Simulation summary

Task: estimate the PBEsol result for GaIn2N3 (space group #164) (+3% biaxial strain parallel to (0001)) (remark: doubtful).
Answer: ΔE vs. the undeformed cell 24.76 meV per atom

Task: estimate the r2SCAN+rVV10 result for RbBa3N (space group P63/mmc).
Answer: mass density 3.17 g cm⁻³, E_coh 2.78 eV per atom and electronic DOS g(E_F) 0.77 per eV per atom

Task: estimate the r2SCAN0 result for Y2CaNaF9 (space group #139).
Answer: atomic volume 13.1 Å³/atom

Q: What does HSE06 give for ZnRb4SbCl3 (space group #194)?
A: The theoretical direct gap E_g^dir is 1.27 eV, the theoretical SOC-corrected band gap is 1.06 eV, the mass density is 3.29 g cm⁻³ and the decomposition energy ΔE_d (compound minus competing phases) is 2 meV per atom.

Q: What does r2SCAN+rVV10 give for CdCaPCl (space group #164)?
A: The net magnetic moment μ is 0.00 Bohr magnetons per atom.

Q: What does r2SCAN+U give for V4Zr5MgF30 (space group #2)?
A: The theoretical band gap is 2.46 eV.

Task: estimate the r2SCAN+D4 result for GaInSe3 (space group #12) (fixed InGaS3 cell).
Answer: theoretical smallest direct gap 0.403 eV

Q: What does r2SCAN+rVV10 give for BaLaAgCl6 (space group P3)?
A: The atomic volume is 25.2 Å³/atom.

Task: estimate the r2SCAN+U result for RuNi3Li2O8 (space group #148).
Answer: maximum local magnetic moment 1.52 μB, saturation magnetic polarisation J_s 0.33 T and energy by which FM order is favored over the best competing order -1 meV per magnetic atom

Task: estimate the r2SCAN result for LiHoCu2Cl6 (space group Pmn21).
Answer: electronic part of the relative permittivity (ε_el) 3.29, lowest Γ-point optical vibrational wavenumber 36 1/cm, highest zone-centre phonon wavenumber with the longitudinal-optical (LO) correction 425 1/cm and average frequency of the IR-active modes 117 1/cm

Q: What does r2SCAN+U give for VCrO4 (space group #65)?
A: The mass density is 4.78 g cm⁻³, the decomposition energy ΔE_d (compound minus competing phases) is 83 meV per atom and the electronic DOS g(E_F) is 0.27 per eV per atom.

Q: What does r2SCAN+U give for FeKO3 (space group #194)?
A: The maximum local magnetic moment is 2.65 μB, the saturation magnetic polarisation J_s is 0.00 T and the energy by which FM order is favored over the best competing order is -153 meV per magnetic atom.

Q: What does PBEsol give for AlGa3P4 (space group #115)?
A: The second-order elastic constant C33 is 132.7 GPa, the second-order elastic constant C44 is 64.98 GPa, the Hill-averaged Poisson ratio is 0.250, the Vickers hardness H_V from an empirical formula is 7.729 GPa, the aggregate compressional wave velocity V_P is 6.442 km s⁻¹ and the polycrystalline transverse sound velocity is 3.718 km s⁻¹.

Task: estimate the r2SCAN result for AlOCl (space group #59).
Answer: mass density 2.85 g cm⁻³, decomposition energy ΔE_d (compound minus competing phases) -1 meV per atom and E_coh 5.20 eV per atom
Experiment gives AlOCl (Pmmn) a density of 2.6 g/cm³ (powder, X-ray density, X-ray diffraction).

Task: estimate the r2SCAN+rVV10 result for BiCsSe2 (space group #166).
Answer: E_form -0.92 eV per atom

Task: estimate the PBEsol result for LuB2C2 (space group #127).
Answer: theoretical band gap 0.00 eV
When LuB2C2 (phase not stated) is measured, the band gap is 0 eV (a metal, no gap).

Q: What does r2SCAN+rVV10 give for MoYBO6 (space group #4)?
A: The E_form is -2.82 eV per atom.

Task: estimate the PBE+D3(BJ) result for a sheet of MoReSe4 (space group Cm) (1 layer).
Answer: cleavage energy 0.59 J m-2

Task: estimate the r2SCAN+rVV10 result for HgB2O3 (space group #2).
Answer: theoretical band gap 0.00 eV

Q: What does PBE give for Nb4O5 (space group Cmmm)?
A: The mass density is 6.67 g cm⁻³, the decomposition energy ΔE_d (compound minus competing phases) is 10 meV per atom, the E_coh is 7.02 eV per atom and the electronic DOS g(E_F) is 0.25 per eV per atom.

Task: estimate the GFN1-xTB (tight binding) result for zinc-blende BN (+1.5% biaxial strain parallel to (001)).
Answer: atomic volume 6.0 Å³/atom
When unstrained BN (F-43m) is measured, the volume is 5.91 Å³/atom (diffraction).

Q: What does r2SCAN, averaged at 300 K give for Ta3Pb2TlO10 (space group #123)?
A: The average hole effective mass is 0.71 m0.

Q: What does r2SCAN give for LaCoBeP2 (space group I-4m2)?
A: The net magnetic moment μ is 0.00 Bohr magnetons per atom.

Q: What does r2SCAN, averaged at 300 K give for As2Se3 (space group #166)?
A: The average hole effective mass is 0.26 m0.

Task: estimate the HSE06 result for SnSi3 (space group #115) (-2.4% [100] uniaxial strain, lateral dimensions fixed).
Answer: theoretical smallest direct gap 0.778 eV

Q: What does r2SCAN give for ZnPbS2 (space group #115)?
A: The harmonic mean of the directional hole effective masses is 0.609 m0.

Q: What does PET-OMAD-S (machine-learned potential) give for HgZnS2 (space group P3m1)?
A: The bulk modulus K is 65 GPa.

Q: What does r2SCAN+rVV10 give for BiBa4KP2 (space group #140)?
A: The atomic volume is 37.6 Å³/atom.

Task: estimate the PBE result for CeRhZn (space group Pnma).
Answer: mass density 8.74 g cm⁻³, decomposition energy ΔE_d (compound minus competing phases) 6 meV per atom, E_coh 4.39 eV per atom and electronic DOS g(E_F) 1.41 per eV per atom

Q: What does PBE give for CoZnTe2 (space group P3m1) (+1.5% biaxial strain in the (11-20) plane, other dimensions held)?
A: The electronic density of states near the Fermi level (within about 0.2 eV) is 0.591 states/eV per atom, the ⟨v_F⟩ is 2.741 10⁵ m/s, the spin polarization near E_F is -27.23 %, the largest on-site spin moment is 1.780 μB, the ΔE vs. the undeformed cell is 3.663 meV per atom and the mean in-plane stress σ_∥ (positive = tensile) is 1.470 GPa.

Q: What does PBE give for VBO3 (space group #182)?
A: The maximum local magnetic moment is 1.60 μB, the saturation magnetic polarisation J_s is 0.50 T, the magnitude of the spin polarisation P at the Fermi energy is 100 % and the energy by which FM order is favored over the best competing order is 14 meV per magnetic atom.
In the lab, VBO3 (R-3c) shows a saturation moment per atom of 0.362 μB (single crystal, static magnetisation).

Task: estimate the r2SCAN+rVV10 result for Ba4SbCl5 (space group #71).
Answer: mass density 3.76 g cm⁻³, decomposition energy ΔE_d (compound minus competing phases) 83 meV per atom and E_coh 4.36 eV per atom